Simulation summary

* Heusler TiCo₂Sn in Fm3̄m, under biaxial strain of -1.5% in the (110) plane: rSCAN density of states within about 0.2 eV of the Fermi energy 0.221 states/eV per atom, average electron speed at the Fermi level 4.356 10⁵ m/s, degree of spin polarisation around EF 99.59 %, maximum site-projected spin moment 1.165 μB; vs expt.: unstrained TiCo2Sn (Fm-3m): ordered moment = 1.03 μB (for Co, Moment per Co)
* Ca₂MnPt₃Ge₄ in P4̄m2: DFT-r2SCAN log-log slope of magnetic moment versus volume 0.57, K 104 GPa
* RbNa2TmF6 in R3, Mg on Na's site, site 3a at 0 0 0.22: r2SCAN with HSE06 band edges (remark: further charges may be stable) ZPL (h⁺ capture at q = 0) 7.44 eV, Franck–Condon shift for hole capture at charge 0 1.87 eV, average phonon energy ⟨ħω⟩ for hole trapping at a defect of charge 0 34 meV, lower bound on the Huang–Rhys factor S for hole capture in charge state 0 55.7, classical hole capture barrier from the configuration coordinate diagram (initial charge 0) 4.15 eV, vertical emission energy for radiative hole capture by the 0 state 5.57 eV
* Ni₂AgZn₉ in P4/mmm: DFT-r2SCAN Ni 3d orbital occupancy per atom 9.1, occupied Ni 3d band center relative to the Fermi level -1.86 eV, Ag 4d orbital occupancy per atom 9.8, occupied Ag 4d band center relative to the Fermi level -5.83 eV, Zn 3d orbital occupancy per atom 10, occupied Zn 3d band center relative to the Fermi level -7.91 eV
* Fm-3m CaF2(111) on P4/mmm TiAl(001): r2SCAN+rVV10 (remark: an idealized interface; this method failed its lab check) relaxed-ion A/C of the interface -1.9 m²/F, added EOT (electronic + ionic response) -0.7 Å
* Mn3Cr4CmO12 in Im-3: r2SCAN+U vibrational free energy at 50 K 72 meV per atom, vibrational free energy at 100 K 70 meV per atom, vibrational free energy at 200 K 63 meV per atom, vibrational free energy at 298 K 49 meV per atom, vibrational free energy at 600 K -29 meV per atom, vibrational free energy at 1000 K -188 meV per atom
* Ti₂MnPt₂CuGa₂ in P4̄m2: DFT-PBEsol enthalpy of formation -0.59 eV per atom
* wolframite-type ScTaO4 in P2/c, Ge substituting for Sc, 1 in 4: DFT-r2SCAN substitutional energy 7.63 eV
* SrC2-II in C2/c: DFT-r2SCAN stiffness coefficient c11 79.8 GPa, stiffness coefficient c12 31.4 GPa, stiffness coefficient c13 23.8 GPa, stiffness coefficient c22 70.1 GPa, stiffness coefficient c23 58.3 GPa, stiffness coefficient c33 70.2 GPa
* SrCa₂N₂ in P3̄m1: WC me* 0.26 m_e
* Sr2MgH6 in P-3m1: PBE0 median energy of optical excitations 7.789 eV
* Y₅Ni₂Se₂ in Cmce: DFT-r2SCAN CIELAB lightness 70, a* coordinate in CIELAB color space 3, CIELAB yellow-blue coordinate b* 4, C* (CIELAB color) 5
* Cr₃(PO₄)₂ in P2₁/c, T = 300 K: r2SCAN+U lattice thermal conductivity along the a axis 5.7 W m-1 K-1, LTC along the b-axis 5.6 W m-1 K-1, κph ∥ c 6.8 W m-1 K-1
* AlAsO₄ in Cmmm: DFT-r2SCAN energy above the hull (EAH) 11 meV per atom, crystal binding energy relative to isolated atoms 5.14 eV per atom, mass density 5.13 g/cm3; vs expt.: AlAsO4 (alarsite, P3121): density = 3.32 g/cm³
* VO(SO₄)·H₂O in P2₁2₁2₁: r2SCAN+U energy above the hull (EAH) 0.0 meV per atom, mass density 2.86 g/cm3
* Ge₅Te₃ in P2₁/m: r2SCAN+rVV10 enthalpy of formation 0.00 eV per atom
* BaIn4 in I4/mmm: DFT-r2SCAN Ba-site Vzz 2.77 ×10²¹ V/m², Ba quadrupolar asymmetry parameter ηQ 0.00, Ba quadrupolar coupling constant CQ (absolute value) 15.8 MHz, highest zero-field quadrupole resonance frequency of the Ba nuclei 7.91 MHz
* RbCaCuH₄ in P2₁/m: DFT-r2SCAN modulus of elasticity in shear 12.8 GPa, E-modulus 32.6 GPa, transverse contraction ratio 0.28, mass density 3.00 g/cm3, K 22.9 GPa, AU 2.5
* CaAl₂S₄ in Cccm, T = 600 K: DFT-r2SCAN median phonon MFP for thermal transport 3.7 nm, median heat-carrier speed 3.0 km/s, median relaxation time of heat-carrying phonons 1.3 ps
* ZnVO₃ in Cmcm, (010)-oriented surface, outermost layer O, subsurface ZnV, from the bulk band edges: r2SCAN+U surface IP 6.78 eV
* CaNbSi₂O₇ in C2, T = 300 K: DFT-r2SCAN frequency ω at which the normalized cumulative κL of 100 nm grains reaches 50% 110 1/cm, frequency ω at which the normalized cumulative κL of 100 nm grains reaches 90% 365 1/cm
* Cr₂HfO₈ in P3̄m1: DFT-HSE06 computed smallest valence-to-conduction band separation at the same k-point 3.50 eV
* Am2AlH7 in C2/c: DFT-HSE06 computed smallest valence-to-conduction band separation at the same k-point 0.85 eV
* ordered V₃In₀.₅Ga₀.₅ in Pm3̄, (110)-oriented surface: DFT-r2SCAN workfunction 3.69 eV
* Sr₂GdCu₂GaO₇ in Ima2: r2SCAN+U mean Sr Bader volume 16.4 Å³, mean Gd Bader volume 13.6 Å³, mean Cu Bader volume 9.8 Å³, mean Ga Bader volume 9.6 Å³, mean O Bader volume 13.5 Å³
* Bi4Te3S3 in Cm: rev-vdW-DF2 enthalpy of formation -0.32 eV per atom
* Hf2CrN3 in Immm, -1.5% biaxial strain in the (001) plane: OFR2 total magnetic moment per atom 0.40 μB per atom
* Ba₃LaRhO₆ in R3̄c, T = 300 K: DFT-r2SCAN phononic part of the thermal conductivity 4.4 W m-1 K-1, kL (no isotope scattering) 4.5 W m-1 K-1, lattice thermal conductivity including grain-boundary scattering (100 nm grains) 3.2 W m-1 K-1, thermal diffusivity of the lattice 2.1 mm²/s, constant-volume heat capacity 2.14 MJ/(m³ K), specific-heat-weighted anharmonic phonon linewidth in percent of frequency 2.1
* Ag₂MgSiSe₄ in I4̄2m, T = 300 K: r2SCAN+rVV10 frequency ω at which the normalized cumulative κL of 100 nm grains reaches 50% 61 1/cm, frequency ω at which the normalized cumulative κL of 100 nm grains reaches 90% 166 1/cm
* Rb₂VSe₃ in C2/m: r2SCAN+rVV10 Rb 4p orbital occupancy per atom 6.0, barycentre of the filled part of the Rb 4p band referenced to the valence band edge Ev -11.11 eV, V 3d orbital occupancy per atom 3.8, barycentre of the filled part of the V 3d band referenced to the valence band edge Ev -2.22 eV, Se 4p orbital occupancy per atom 4.8, barycentre of the filled part of the Se 4p band referenced to the valence band edge Ev -2.37 eV
* TlIBr in Pnna, wavelength: 355, thickness: 2000, diameter: 50, bias: 3, gap: HSE06, bands: semilocal: AMSET (on r2SCAN's bands) electron drift mobility in the photodiode 12.4 cm²/Vs, μh (photodiode) 0.6 cm²/Vs
* Y₃Mg₃Au₂Al in P6̄2m: DFT-r2SCAN real part of the relative permittivity at 633 nm -9.0, imaginary permittivity ε″ at 633 nm 20